Calculated properties

Within PBEsol, Al₂AsSb (P4̄m2) (at 2 GPa) (remark: without LO-TO splitting) is found to have a top optical phonon of 366 cm-1.

Within an independent-particle absorption spectrum (r2SCAN, shifted to HSE06's gap), Ga₃K (I4̄m2) (gap: HSE06, wavelength: 1550, thickness: 500) is found to have a calculated height of the onset of absorption above the band gap of 0.10 eV.

Ba₂MoO₆Ta (R3̄m) was studied in r2SCAN, where its calculated least direct gap equals 0.91 eV.

Measurements on CuNaTe (P4/nmm) find a volume of 22.73 Å³/atom (diffraction). Within a learned potential, at 300 K with vibrations, on a structure that the potential relaxed and DFT didn't, CuNaTe (P6̄m2) is found to have a volume at 300 K with vibrations by a learned potential of 24.97 Å³ per atom.

Ta3O7F (Amm2) was studied in r2SCAN+rVV10 (remark: without LO-TO splitting), where its top optical phonon equals 971 cm-1.

AlO₄Sb (Pnc2) was studied in HSE06, where its calculated band gap equals 4.1 eV.

Within PBEsol+DMFT at 600 K, CaLaO₆V₂ (Imm2) (double counting: following, kelvin: 600) is found to have a magnetic ions' share of the states at the poorer edge of the gap by DMFT, taken as 0 if there is no gap or a wide band sets it of 0.0 %.

Within PET-OMat-S (machine-learned potential), NNbTa (P4/nmm) is found to have a lowest optical phonon at the zone centre (negative if imaginary) of 87.88 cm⁻¹.

Within r2SCAN+U, Cr₂O₁₁Sr₇ (I4/mmm) is found to have a calculated band gap of 0.0 eV.

Within HSE06, La₆O₁₂Th (C2/m) is found to have a calculated least direct gap of 5.38 eV.

CdCsSe₃Y (Cmcm) was studied in DD-r2SCANH with spin-orbit coupling, where its excess of the least direct gap over the band gap by DD-r2SCANH equals 0.03 eV.

Within r2SCAN, AlCuTi₂ (P4/mmm) is found to have a lowest optical phonon at the zone centre (negative if imaginary) of 158.0 cm⁻¹.